Computed values

Compound; Symmetry; Theory; Result; experiment
gamma-sodium aluminum dioxide (NaAlO2); -; r²SCAN; "isochoric heat capacity (50 K) 9.6 J/(mol K); isochoric heat capacity (100 K) 28.8 J/(mol K); isochoric heat capacity (200 K) 56.0 J/(mol K); isochoric heat capacity (298 K) 71.6 J/(mol K); isochoric heat capacity (600 K) 90.4 J/(mol K); isochoric heat capacity (1000 K) 96.0 J/(mol K)"; NaAlO2 (Pna21): heat capacity = 17.61 cal/(mol K) (298 K)
GaPt2SbZr2; I-42d; r²SCAN; "isochoric heat capacity (50 K) 45.0 J/(mol K); isochoric heat capacity (100 K) 100.8 J/(mol K); isochoric heat capacity (200 K) 134.4 J/(mol K); isochoric heat capacity (298 K) 142.2 J/(mol K); isochoric heat capacity (600 K) 147.6 J/(mol K); isochoric heat capacity (1000 K) 148.8 J/(mol K)"; -
dimagnesium diborate (Mg2B2O5); P-1; r²SCAN; "isochoric heat capacity (50 K) 8.1 J/(mol K); isochoric heat capacity (100 K) 40.5 J/(mol K); isochoric heat capacity (200 K) 99.0 J/(mol K); isochoric heat capacity (298 K) 135.0 J/(mol K); isochoric heat capacity (600 K) 187.2 J/(mol K); isochoric heat capacity (1000 K) 207.9 J/(mol K)"; -
As2BaGa2O7; R32; r²SCAN; "isochoric heat capacity (50 K) 66 J/(mol K); isochoric heat capacity (100 K) 122 J/(mol K); isochoric heat capacity (200 K) 191 J/(mol K); isochoric heat capacity (298 K) 230 J/(mol K); isochoric heat capacity (600 K) 276 J/(mol K); isochoric heat capacity (1000 K) 290 J/(mol K)"; -
Cs3SbSe3; P2_13; r2SCAN+rVV10; "isochoric heat capacity (50 K) 112.7 J/(mol K); isochoric heat capacity (100 K) 149.1 J/(mol K); isochoric heat capacity (200 K) 167.3 J/(mol K); isochoric heat capacity (298 K) 170.8 J/(mol K); isochoric heat capacity (600 K) 173.6 J/(mol K); isochoric heat capacity (1000 K) 174.3 J/(mol K)"; -
SrCaAs2; P-62m; r2SCAN+rVV10; "isochoric heat capacity (50 K) 34.4 J/(mol K); isochoric heat capacity (100 K) 70.4 J/(mol K); isochoric heat capacity (200 K) 90.8 J/(mol K); isochoric heat capacity (298 K) 95.6 J/(mol K); isochoric heat capacity (600 K) 98.8 J/(mol K); isochoric heat capacity (1000 K) 99.2 J/(mol K)"; -
CdI2-type palladium ditelluride (PdTe2); -; r2SCAN+rVV10; "isochoric heat capacity (50 K) 33.9 J/(mol K); isochoric heat capacity (100 K) 58.2 J/(mol K); isochoric heat capacity (200 K) 69.9 J/(mol K); isochoric heat capacity (298 K) 72.6 J/(mol K); isochoric heat capacity (600 K) 74.4 J/(mol K); isochoric heat capacity (1000 K) 74.7 J/(mol K)"; heat capacity = 76.6 J/(mol K) (merenskyite, 298.15 K)
TlAsF6; R-3; r²SCAN; "isochoric heat capacity (50 K) 60.8 J/(mol K); isochoric heat capacity (100 K) 88.0 J/(mol K); isochoric heat capacity (200 K) 133.6 J/(mol K); isochoric heat capacity (298 K) 159.2 J/(mol K); isochoric heat capacity (600 K) 187.2 J/(mol K); isochoric heat capacity (1000 K) 194.4 J/(mol K)"; -
hexagonal yttrium trihydroxide (Y(OH)3); -; r²SCAN; "isochoric heat capacity (50 K) 11.2 J/(mol K); isochoric heat capacity (100 K) 38.5 J/(mol K); isochoric heat capacity (200 K) 83.3 J/(mol K); isochoric heat capacity (298 K) 108.5 J/(mol K); isochoric heat capacity (600 K) 136.5 J/(mol K); isochoric heat capacity (1000 K) 147.7 J/(mol K)"; -
BaSrCaSeO6; F-43m; r²SCAN; "isochoric heat capacity (50 K) 44 J/(mol K); isochoric heat capacity (100 K) 94 J/(mol K); isochoric heat capacity (200 K) 159 J/(mol K); isochoric heat capacity (298 K) 196 J/(mol K); isochoric heat capacity (600 K) 233 J/(mol K); isochoric heat capacity (1000 K) 243 J/(mol K)"; -
Sc2GeTe4; C2/m; r2SCAN+rVV10; "isochoric heat capacity (50 K) 81.9 J/(mol K); isochoric heat capacity (100 K) 135.1 J/(mol K); isochoric heat capacity (200 K) 162.4 J/(mol K); isochoric heat capacity (298 K) 168.7 J/(mol K); isochoric heat capacity (600 K) 172.9 J/(mol K); isochoric heat capacity (1000 K) 174.3 J/(mol K)"; -
Mg2O5Te; C2/c; r²SCAN; "isochoric heat capacity (50 K) 12.0 J/(mol K); isochoric heat capacity (100 K) 44.8 J/(mol K); isochoric heat capacity (200 K) 107.2 J/(mol K); isochoric heat capacity (298 K) 143.2 J/(mol K); isochoric heat capacity (600 K) 181.6 J/(mol K); isochoric heat capacity (1000 K) 192.8 J/(mol K)"; -
F6FeLiRb2; Fm-3m; r2SCAN+U; "isochoric heat capacity (50 K) 51 J/(mol K); isochoric heat capacity (100 K) 124 J/(mol K); isochoric heat capacity (200 K) 195 J/(mol K); isochoric heat capacity (298 K) 221 J/(mol K); isochoric heat capacity (600 K) 242 J/(mol K); isochoric heat capacity (1000 K) 247 J/(mol K)"; -
SiTe4Zn2; I-42m; r2SCAN+rVV10; "isochoric heat capacity (50 K) 73.5 J/(mol K); isochoric heat capacity (100 K) 121.8 J/(mol K); isochoric heat capacity (200 K) 155.4 J/(mol K); isochoric heat capacity (298 K) 165.2 J/(mol K); isochoric heat capacity (600 K) 172.2 J/(mol K); isochoric heat capacity (1000 K) 173.6 J/(mol K)"; -
Cu2MgS4Si; Pmn2_1; r²SCAN; "isochoric heat capacity (50 K) 43.2 J/(mol K); isochoric heat capacity (100 K) 92.8 J/(mol K); isochoric heat capacity (200 K) 150.4 J/(mol K); isochoric heat capacity (298 K) 173.6 J/(mol K); isochoric heat capacity (600 K) 192.0 J/(mol K); isochoric heat capacity (1000 K) 196.8 J/(mol K)"; -
PbS3Sn; Pnma; r2SCAN+rVV10; "isochoric heat capacity (50 K) 39.0 J/(mol K); isochoric heat capacity (100 K) 74.5 J/(mol K); isochoric heat capacity (200 K) 106.0 J/(mol K); isochoric heat capacity (298 K) 115.5 J/(mol K); isochoric heat capacity (600 K) 122.5 J/(mol K); isochoric heat capacity (1000 K) 124.0 J/(mol K)"; -
La2O5Se2Zr2; I4/mmm; r²SCAN; "isochoric heat capacity (50 K) 52 J/(mol K); isochoric heat capacity (100 K) 128 J/(mol K); isochoric heat capacity (200 K) 204 J/(mol K); isochoric heat capacity (298 K) 234 J/(mol K); isochoric heat capacity (600 K) 262 J/(mol K); isochoric heat capacity (1000 K) 270 J/(mol K)"; -
ordered Ga0.2Al0.8Sb; Imm2; r2SCAN+rVV10; "isochoric heat capacity (50 K) 15.6 J/(mol K); isochoric heat capacity (100 K) 28.8 J/(mol K); isochoric heat capacity (200 K) 41.6 J/(mol K); isochoric heat capacity (298 K) 45.8 J/(mol K); isochoric heat capacity (600 K) 48.8 J/(mol K); isochoric heat capacity (1000 K) 49.4 J/(mol K)"; -
Cu2Se3Ti; C2/m; r²SCAN; "isochoric heat capacity (50 K) 45.0 J/(mol K); isochoric heat capacity (100 K) 97.2 J/(mol K); isochoric heat capacity (200 K) 132.0 J/(mol K); isochoric heat capacity (298 K) 141.0 J/(mol K); isochoric heat capacity (600 K) 147.6 J/(mol K); isochoric heat capacity (1000 K) 148.8 J/(mol K)"; -
C2FeO6Zn; P-1; r2SCAN+U; "isochoric heat capacity (50 K) 20 J/(mol K); isochoric heat capacity (100 K) 68 J/(mol K); isochoric heat capacity (200 K) 124 J/(mol K); isochoric heat capacity (298 K) 155 J/(mol K); isochoric heat capacity (600 K) 206 J/(mol K); isochoric heat capacity (1000 K) 230 J/(mol K)"; -
D024 ZrPd3; P63/mmc; r²SCAN; "isochoric heat capacity (50 K) 30.4 J/(mol K); isochoric heat capacity (100 K) 69.6 J/(mol K); isochoric heat capacity (200 K) 90.8 J/(mol K); isochoric heat capacity (298 K) 95.6 J/(mol K); isochoric heat capacity (600 K) 98.8 J/(mol K); isochoric heat capacity (1000 K) 99.2 J/(mol K)"; -
PScSe4; C2/m; r2SCAN+rVV10; "isochoric heat capacity (50 K) 48.6 J/(mol K); isochoric heat capacity (100 K) 90.6 J/(mol K); isochoric heat capacity (200 K) 124.8 J/(mol K); isochoric heat capacity (298 K) 136.8 J/(mol K); isochoric heat capacity (600 K) 146.4 J/(mol K); isochoric heat capacity (1000 K) 148.2 J/(mol K)"; -
Ir7Ni; Fm-3m; r²SCAN; "isochoric heat capacity (50 K) 59.2 J/(mol K); isochoric heat capacity (100 K) 138.4 J/(mol K); isochoric heat capacity (200 K) 180.8 J/(mol K); isochoric heat capacity (298 K) 191.2 J/(mol K); isochoric heat capacity (600 K) 197.6 J/(mol K); isochoric heat capacity (1000 K) 198.4 J/(mol K)"; -
YAu2; I4/mmm; r²SCAN; "isochoric heat capacity (50 K) 41.7 J/(mol K); isochoric heat capacity (100 K) 62.1 J/(mol K); isochoric heat capacity (200 K) 71.1 J/(mol K); isochoric heat capacity (298 K) 73.2 J/(mol K); isochoric heat capacity (600 K) 74.4 J/(mol K); isochoric heat capacity (1000 K) 74.7 J/(mol K)"; -
Na2S6Sn2Zn; Fdd2; r2SCAN+rVV10; "isochoric heat capacity (50 K) 84 J/(mol K); isochoric heat capacity (100 K) 158 J/(mol K); isochoric heat capacity (200 K) 228 J/(mol K); isochoric heat capacity (298 K) 251 J/(mol K); isochoric heat capacity (600 K) 268 J/(mol K); isochoric heat capacity (1000 K) 272 J/(mol K)"; -
ordered Hg0.5Cd0.5Se0.5S0.5; R3m; r2SCAN+rVV10; "isochoric heat capacity (50 K) 22.2 J/(mol K); isochoric heat capacity (100 K) 35.2 J/(mol K); isochoric heat capacity (200 K) 44.8 J/(mol K); isochoric heat capacity (298 K) 47.4 J/(mol K); isochoric heat capacity (600 K) 49.2 J/(mol K); isochoric heat capacity (1000 K) 49.6 J/(mol K)"; -
Ni6O7; P-1; r2SCAN+U; "isochoric heat capacity (50 K) 20 J/(mol K); isochoric heat capacity (100 K) 86 J/(mol K); isochoric heat capacity (200 K) 198 J/(mol K); isochoric heat capacity (298 K) 254 J/(mol K); isochoric heat capacity (600 K) 304 J/(mol K); isochoric heat capacity (1000 K) 316 J/(mol K)"; -
HgCd3Se4; P-43m; r2SCAN+rVV10; "isochoric heat capacity (50 K) 93.6 J/(mol K); isochoric heat capacity (100 K) 152.0 J/(mol K); isochoric heat capacity (200 K) 184.8 J/(mol K); isochoric heat capacity (298 K) 192.8 J/(mol K); isochoric heat capacity (600 K) 197.6 J/(mol K); isochoric heat capacity (1000 K) 199.2 J/(mol K)"; -
K2Nd2IrO7; R-3c; r²SCAN; "isochoric heat capacity (50 K) 58 J/(mol K); isochoric heat capacity (100 K) 127 J/(mol K); isochoric heat capacity (200 K) 208 J/(mol K); isochoric heat capacity (298 K) 246 J/(mol K); isochoric heat capacity (600 K) 283 J/(mol K); isochoric heat capacity (1000 K) 293 J/(mol K)"; -
AlCmO3; R-3c; r²SCAN; "isochoric heat capacity (50 K) 0.42 k_B per atom; isochoric heat capacity (100 K) 0.88 k_B per atom; isochoric heat capacity (200 K) 1.72 k_B per atom; isochoric heat capacity (298 K) 2.24 k_B per atom; isochoric heat capacity (600 K) 2.77 k_B per atom; isochoric heat capacity (1000 K) 2.91 k_B per atom"; -
HP2-silicon(IV) sulfide (SiS2); -; r²SCAN; "isochoric heat capacity (50 K) 13.2 J/(mol K); isochoric heat capacity (100 K) 29.1 J/(mol K); isochoric heat capacity (200 K) 50.1 J/(mol K); isochoric heat capacity (298 K) 60.6 J/(mol K); isochoric heat capacity (600 K) 70.5 J/(mol K); isochoric heat capacity (1000 K) 73.2 J/(mol K)"; SiS2 (Ibam): heat capacity = 61.62 J/(mol K) (298.15 K, adiabatic calorimetry)
CaF6Mg2; C2/m; r²SCAN; "isochoric heat capacity (50 K) 27.0 J/(mol K); isochoric heat capacity (100 K) 80.1 J/(mol K); isochoric heat capacity (200 K) 153.0 J/(mol K); isochoric heat capacity (298 K) 185.4 J/(mol K); isochoric heat capacity (600 K) 213.3 J/(mol K); isochoric heat capacity (1000 K) 220.5 J/(mol K)"; -